According to r2SCAN, karrooite (Ti₂MgO₅) has an a-axis thermal pressure coefficient at 300 K of 3.4 MPa/K, a thermal pressure coefficient along the b axis at 300 K of 3.6 MPa/K and a temperature derivative of thermal pressure in the c direction at 300 K of 3.7 MPa/K.
At the PBEsol level, monoclinic In₂CaSiO₆ in Cc (-2.4% biaxial strain in the (001) plane) shows an energy difference ΔE with respect to the unstrained lattice of 7.819 meV atom⁻¹ and a half-trace of the in-plane stress tensor (compression negative) of -3.964 GPa.
According to r2SCAN, monoclinic PaLaBa₂O₆ in P2₁/c (at 300 K) has a lattice thermal conductivity κL of an individual 100 nm crystallite along the a axis of 1.5 W/mK, a grain-interior phonon thermal conductivity parallel to b at 100 nm grain size of 1.4 W/mK and a c-axis lattice thermal conductivity of a single 100 nm grain of 1.5 W/mK.
At the HSE06 level, wolframite-type ScNbO4 in P2/c (-1% uniaxial strain along [001]) shows a calculated Eg (direct) of 5.268 eV, an energy difference ΔE with respect to the unstrained lattice of 0.820 meV atom⁻¹ and a longitudinal stress in uniaxial tension (+) or compression (−) of -2.260 GPa. In the lab, unstrained ScNbO4 (monoclinic wolframite-type, P2/c) shows a band gap of 4.8 eV (powder, UV-vis diffuse reflectance).
According to r2SCAN, cubic Zn₄Ag₃F₁₂ in Im3̄ has a magnetic moment on the silver atom of 0.23 Bohr magnetons.
According to PBEsol, tetragonal In₂ZnLa₃ in P4/mmm (+2.25% biaxial strain in the (001) plane) (remark: without LO-TO splitting) has a top zone-centre optical mode of 116 cm-1.
At the PBEsol level, monoclinic ordered Sr₀.₂Ca₀.₈O in C2/m (-1.6% biaxial strain in the (001) plane) shows a softest optical mode frequency at q = 0 (negative if unstable) of 134.1 cm-1, a relative permittivity εr (electronic contribution, averaged over directions) of 3.880 and a static refractive index n(0) averaged over directions of 1.970.
According to r2SCAN, triclinic Sn₃TiCa₄Si₄O₂₀ in P1̄ has a static k value of 15.1.
At the r2SCAN level, monoclinic Al₂GaN₂P in Cm (-1.2% biaxial strain in the (100) plane) shows a first-shell Ga bond distance (max.) of 2.000 Å and a strain along the (100) plane normal of 0.671 %.
According to r2SCAN, a Ca/Si(110) stack has an interfacial energy of -0.85 J m-2.
At the r2SCAN level, the (101̄) surface plane of monoclinic BaSeO₃ in P2₁/m (Se-terminated, with 2 O beneath) shows a specific surface energy of 0.38 J m-2.
According to r²SCAN+rVV10, tetragonal La₄CaTe₅ in I4/mmm has a mean Bader effective charge QB of Ca of 1.45 e, a mean Bader effective charge QB of La of 1.50 e and a mean Bader effective charge QB of Te of -1.49 e.
At the HSE06 + spin-orbit coupling level, holes in Al2GeS in I-42d shows a S (900 K, doping 1e+18 cm⁻³) of 810 uV/K, a S (900 K, doping 1e+19 cm⁻³) of 612 uV/K, a S (900 K, doping 1e+20 cm⁻³) of 415 uV/K and a S (900 K, doping 1e+21 cm⁻³) of 226 uV/K.
At the r²SCAN+U shifted to the HSE06 gap level, rhombohedral MoWCr₂Ba₄O₁₂ in R3̄m shows a RI (long-wavelength limit) of 2.41, an optical dielectric constant of 5.81, a refractive index at a wavelength of 589 nm of 2.69, a birefringence in the long-wavelength limit of 0.003, an optical anisotropy Δn (589 nm) of 0.405 and a photon energy hν at the 1 per micron onset of direct absorption of 1.39 eV.
According to r2SCAN, monoclinic ZnIr₂ in Cm has a stiffness coefficient c44 of 124 GPa, a stiffness coefficient c55 of 116 GPa, a stiffness coefficient c66 of 104 GPa, a stiffness coefficient c15 of -24.6 GPa, a stiffness coefficient c25 of 6.2 GPa and a stiffness coefficient c35 of 19.0 GPa.
According to HSE06, the (010) surface of Hf2ZrTiN2 in Amm2 (7.5 Å film) has a density of states within about 0.2 eV of the Fermi energy of 0.447 states/eV per atom.
At the r²SCAN+rVV10 with HSE06 band edges level, single-layer SnS₂ contacted by NiSi₂(111) (remark: this method failed a lab check: a barrier's change between two contacts, against spectra) shows an electron barrier height of 0.201 eV and a hole barrier height of 2.262 eV.
According to HSE06 with spin-orbit coupling, tetragonal SnCd₂SiAs₄ in I4̄ has a HSE06+SOC band gap of 0.83 eV, a HSE06 valence-band split-off gap Δso of 0.352 eV, a valence-band-edge spin splitting calculated with HSE06 of 0.000 meV, a HSE06 k-linear spin-splitting coefficient at the VBM of 0.24 eV Å, a Rashba character of the spin texture around the valence band maximum in HSE06 of 0.00 % and a fraction of the valence-band-edge spin texture along a single axis (HSE06) of 50 %.
At the r2SCAN level, cubic CoMnNbHf in F4̄3m shows a lightness (L*) of 78, a CIELAB red-green coordinate a* of 1, a b* of -2 and a CIELAB chroma C* of 3.
According to r2SCAN, cubic Ni₁₂Co₈Sc₃P₆ in Fm3̄m has a ΔEf of -0.54 eV per atom.
At the r2SCAN level, the (0001) surface plane of alpha-BiMn (terminated by a half layer of Bi, with Mn beneath) shows a vacuum work function of 4.52 eV.
According to r²SCAN + spin-orbit coupling, cubic MgY₂Se₄ in Fd3̄m has a VB split-off energy of 0.39 eV, a valence-band spin splitting of 0.00 meV, a valence-band spin-splitting constant of 0.00 eV Å, a conduction-band spin splitting of 0.00 meV and a spin-splitting parameter α of the conduction band of 0.00 eV Å.
At the r²SCAN+rVV10 level, C15 Ni₂Y shows a mean atomic volume of 14.9 Å³/atom. Experimentally, it has a volume of 15.26 Å³/atom (diffraction).
At the PET-OMat-S (machine-learned potential) level, orthorhombic CuV₉ in Cmmm shows a softest optical mode frequency at q = 0 (negative if unstable) of 35.58 cm-1.